r2SCAN+rVV10 gives C₈H₇N₉O₈ (space group P-1) a mean atoms-in-molecules (AIM) basin volume for C of 8.3 Å³, a mean atoms-in-molecules (AIM) basin volume for H of 5.6 Å³, a mean atoms-in-molecules (AIM) basin volume for O of 16.1 Å³ and a mean atoms-in-molecules (AIM) basin volume for N of 9.4 Å³.
r2SCAN+rVV10 predicts that SrLa₂TiO₆ (space group R-3) has an average volume per atom of 14.5 Å^3/atom.
r²SCAN gives cubic In₂O₃ a ΔHf of -1.85 eV/atom. When it is measured, the formation enthalpy is -925.8 kJ/mol, or -1.919 eV/atom (298 K, Kubaschewski thermochemical tables).
r²SCAN gives Ba₃InHf₂O₉ (space group P-3m1) a 5d orbital population per Hf atom (occupied states) of 1.8, an occupied Hf 5d band centre relative to EF of -2.59 eV, a 2p orbital population per O atom (occupied states) of 5.1 and an occupied O 2p band centre relative to EF of -1.55 eV.
HSE06 with spin–orbit coupling predicts that CdSe (space group P6₃mc) has a S_undoped(900 K) of -620 μV/K.
r2SCAN+rVV10 predicts that Ga2Sn2Bi (space group P4/mbm) has a density of electronic states at εF of 0.43 per eV per atom.
r2SCAN+U predicts that NaNpO2(OH)2 (space group P212121) has a net magnetization of 0.26 T.
HSE gives RbAs4O6At (space group P6/mmm) a calculated smallest valence-to-conduction band separation at the same k-point of 3.76 eV, a calculated band gap with SOC of 2.99 eV and a calculated Eg^dir (with SOC) of 3.47 eV.
HSE06+D3 predicts that NS (space group P21/c) (at 3 GPa) (remark: without LO-TO splitting) has a top zone-centre optical mode of 1019 cm-1.
r2SCAN+rVV10 gives TiSe₂(0001) on a Co₂B(110) substrate a work of separation of 1.75 J/m^2, a minimum interfacial distance of 2.38 Å and a ΔΦ (TiSe₂ relative to Co₂B) of 0.713 eV.
r²SCAN predicts that Na₂GaBS₄ (space group I-4) has a calculated bandgap energy of 3.78 eV.
r2SCAN+rVV10 with HSE06 band edges predicts that monolayer ZrSe3 on Co(0001) (remark: the sheet didn't stay whole; this method failed a lab check: a barrier's change between two contacts, against spectra) has a ΦBn of 0.253 eV and a ΦBp of 0.971 eV.
r²SCAN predicts that La₁₂Ru₆In (space group Im-3) has an unscreened Drude ħω_p of 2.09 eV, a lowest volume plasmon energy Ep of 10.90 eV, a negative of the ratio of the real to the imaginary part of the permittivity at 633 nm of 0.20, a percentage of solar radiation absorbed by an opaque slab of 40 %, a daylight transmittance of a 10 nm film of 21 % and an interband ε2 averaged over 800–2500 nm of 40.
r²SCAN gives Sr₂Pa₂O₇ (space group Imma) a calculated bandgap energy of 3.23 eV.
r²SCAN gives Ba₂PdIn₄Ga₃ (space group P-4m2) a volume-specific absorption cross-section σ_abs/V of a small sphere in H₂O (400–700 nm) of 15 μm²/μm³ and a volume-specific absorption cross-section σ_abs/V of a small sphere in H₂O (700–1350 nm) of 5.3 μm²/μm³.
r2SCAN+rVV10 predicts that the (1-10) surface of C12H10Dy2O16 (space group P-1) (ending in HO over H and H) (remark: 4f levels left out) has a calculated surface bandgap Eg of 3.40 eV.
r²SCAN gives Sc₂Co₃Cu (space group R-3m) a 3d orbital population per Sc atom (occupied states) of 2.0, an occupied Sc 3d band centre relative to EF of -2.24 eV, a 3d orbital population per Co atom (occupied states) of 7.8, an occupied Co 3d band centre relative to EF of -2.55 eV, a 3d orbital population per Cu atom (occupied states) of 9.7 and an occupied Cu 3d band centre relative to EF of -3.64 eV.
r2SCAN+U gives SrLaMnO₄ (space group I4mm) a magnetic moment on the manganese atom of 3.39 Bohr magnetons. When SrLaMnO4 (alloy, I4/mmm) is measured, the ordered moment is 3.21 μB (for Mn, 20 K, single-crystal neutron diffraction).
r²SCAN predicts that V₂CuAl (space group P2₁/m) has a density of electronic states at εF of 0.54 per eV per atom.
PET-MAD-S 1.6+D3(BJ) (machine-learned potential) predicts that PbZn₃Se₄ (space group R3m) has a ΔHf of -0.71 eV/atom.
r²SCAN predicts that Sr₃In₄Ga₂ (space group C2/m) has a plasma frequency ωp of 2.64 eV, a r.m.s. Fermi speed of 4.80 ×10⁵ m/s, a λ × ρ0 of 35.7 ×10⁻¹⁶ Ω m², a lowest plasma frequency ωp of 2.04 eV, a largest principal plasma frequency of 3.33 eV and a resistivity–mean free path product along the best axis of 22.2 ×10⁻¹⁶ Ω m².
r2SCAN+U predicts that Bi₁₄Mg₃Ni₅As₂O₄₈ (space group Cmmm) has a calculated bandgap energy of 0.00 eV.
HSE predicts that ScIrO₄ (space group I4₁md) has a calculated bandgap energy of 0.85 eV.
r2SCAN+rVV10 gives Rb2CdZnP2 (space group P-6m2) an energy offset between the first and second valence bands of 0.00 eV.